Computed values

Sc2IrPd (space group Fm-3m) by r2SCAN meta-GGA -> interband ε2 (0.5 eV) 16, interband ε2 (0.75 eV) 26, interband ε2 (1 eV) 36, interband ε2 (1.25 eV) 27, interband ε2 (1.5 eV) 21, interband ε2 (2 eV) 9.7
C12H7LaN2O7 (space group Cc) by r²SCAN+rVV10 -> bulk over shear modulus 2.62, longitudinal sound speed 4.55 km/s, transverse sound speed 2.29 km/s, mean sound speed 2.57 km/s, Debye temperature 353 K, minimum lattice thermal conductivity 1.1 W/(m K)
SO2 (space group P212121) by HSE06+D3 (remark: doubtful: two programs disagree under rVV10) -> volume 18.8 Å³ per atom [measured: SO2 (Aea2): volume = 18.45 Å³/atom (143 K, diffraction)]
4H-SiC, substitutional Mg on the Si site neighboring substitutional N on the C site by HSE06 hybrid DFT -> transition level above valence band (+1/0) 0.29 eV, transition level below conduction band (+1/0) 2.85 eV, transition level above valence band (0/-1) 0.69 eV, transition level below conduction band (0/-1) 2.45 eV
HfTiCAs (space group P-3m1) by r2SCAN meta-GGA -> field gradient Vzz (Hf) -1.17 ×10²¹ V/m², field gradient's asymmetry (Hf) 0.00, quadrupole coupling size (Hf) 95.2 MHz, highest NQR line (Hf) 20.4 MHz, field gradient Vzz (Ti) -0.48 ×10²¹ V/m², field gradient's asymmetry (Ti) 0.00
Zr(PO4)F (space group C2/c) by r²SCAN shifted to the HSE06 gap -> onset of direct absorption at 1 per μm 6.28 eV, calculated onset above band gap 0.14 eV, onset of direct absorption at 10 per μm 6.45 eV, direct absorption at 589 nm 0.00 per μm, efficiency of an ideal solar cell 0.5 μm thick by direct absorption 0.0 %
AgScP2Se6 (space group P-31c) by r²SCAN+rVV10 -> calculated layer band gap 1.91 eV, calculated layer least direct gap 1.96 eV
BaCuFeF6 (space group P2_1/c) by r²SCAN+U -> density 5.01 g/cm³, energy above competing phases 74 meV/atom
HfTiB3 (space group Cmcm) by r2SCAN meta-GGA -> states at Fermi level with spin-orbit coupling 0.24 per eV per atom, cohesive energy with spin-orbit coupling 6.84 eV/atom
CoAgZn6 (space group P4/mmm) by r2SCAN meta-GGA -> mean Bader charge (Co) -0.13 e, mean Bader charge (Ag) -0.36 e, mean Bader charge (Zn) 0.08 e
V4C3(201) slab (space group Cmmm), V4C3 termination above V4C3 by r2SCAN meta-GGA -> work function 4.25 eV
Ti4CrGe3 (space group I4/mcm) by r2SCAN meta-GGA -> net moment 0.00 μB per atom
CuAg7Zn4 (space group P-1) by r2SCAN meta-GGA -> volume 15.7 Å³ per atom
Li2MgTiSe4 (space group P2/m) by HSE06 hybrid DFT -> volume 19.3 Å³ per atom
a-B20C63N17 (mass density 2.877 g cm⁻³) by r²SCAN+rVV10 (remark: a learned potential made the glass) -> harmonic heat capacity (100 K) 0.0968 J/(g K), harmonic heat capacity (150 K) 0.238 J/(g K), harmonic heat capacity (200 K) 0.409 J/(g K), harmonic heat capacity (250 K) 0.587 J/(g K), harmonic heat capacity (300 K) 0.758 J/(g K), harmonic heat capacity (400 K) 1.05 J/(g K)
CaScGa3 (space group Cmcm) by r2SCAN meta-GGA -> interband ε2 (0.5 eV) 45, interband ε2 (0.75 eV) 21, interband ε2 (1 eV) 19, interband ε2 (1.25 eV) 23, interband ε2 (1.5 eV) 22, interband ε2 (2 eV) 16
La4PTe2Se (space group P2/m) by r2SCAN meta-GGA -> energy of formation -2.00 eV per atom
BaCr2P2 (space group I4/mmm) by r2SCAN meta-GGA -> states at the Fermi level per eV per atom of its element (Ba 5d) 0.16, states at the Fermi level per eV per atom of its element (Cr 3d) 0.85, states at the Fermi level per eV per atom of its element (P 3p) 0.29
chalcopyrite ZnSiP2 by DD-r²SCANH -> calculated band gap 2.01 eV [measured: band gap = 2.13 eV (chalcopyrite, 300 K, pseudodirect, undoped)]
Lu3IrO (space group R-3c) by PET-OMat-S (machine-learned potential) -> volume 18.8 Å³ per atom
Sr4Cu6AlGa (space group Fmm2) by PET-OMAD-S (machine-learned potential) -> bulk modulus 48 GPa
RbOsBr6 (space group R-3m) by r²SCAN+rVV10 -> electron mass (in the ab plane) 5.6 m_e, electron mass (along c) 7.3 m_e
CV2 (space group P-3m1), +3% strain along the [0001] axis, no transverse cell relaxation by SCAN -> density of states within about 0.2 eV of the Fermi level 0.406 states/eV per atom, mean Fermi velocity 2.248 10⁵ m/s, energy relative to the unstrained cell 11.45 meV/atom, uniaxial stress, positive in tension 12.45 GPa
antiperovskite Rb3AuO, substitutional Cl on the O site, 1 out of 7 by r2SCAN meta-GGA -> mean distance from the doped site to its 6 nearest neighbours 3.158 Å, change in volume per atom 3.767 %
BaScHg2Al2 (space group P-3m1) by r2SCAN meta-GGA -> lowest optical phonon at the zone centre (negative if imaginary) 60.35 cm⁻¹
Ca2Ir2In3Ge (space group Cm) by r2SCAN meta-GGA -> elastic constant (C11) 101 GPa, elastic constant (C12) 51.7 GPa, elastic constant (C13) 45.8 GPa, elastic constant (C22) 141 GPa, elastic constant (C23) 87.3 GPa, elastic constant (C33) 107 GPa
CuMnIrO6 (space group C2/c) by r²SCAN+U -> energy above hull 79 meV/atom, density 7.41 g/cm³, formation energy with spin-orbit coupling -1.111 eV/atom
Ca5Tl4Sn (space group P4/mmm) by MACE-MPA-0 (machine-learned potential) -> lowest optical phonon at the zone centre (negative if imaginary) 29.46 cm⁻¹
NbMoIr6 (space group P-6m2), +1.6% axial strain in the [1-100] direction by DFT (PBEsol) -> energy relative to the unstrained cell 6.026 meV/atom, uniaxial stress, positive in tension 8.379 GPa
RuPd2Pt8 (space group C2/m) by r2SCAN meta-GGA -> calculated band gap 0.00 eV
ZnNi2F6 (space group P4_2/mnm) by r²SCAN+U -> energy above hull 1 meV/atom, density 4.85 g/cm³
LaGeSbO6 (space group P312) by r2SCAN meta-GGA -> electron mass (in the ab plane) 0.48 m_e, electron mass (along c) 0.60 m_e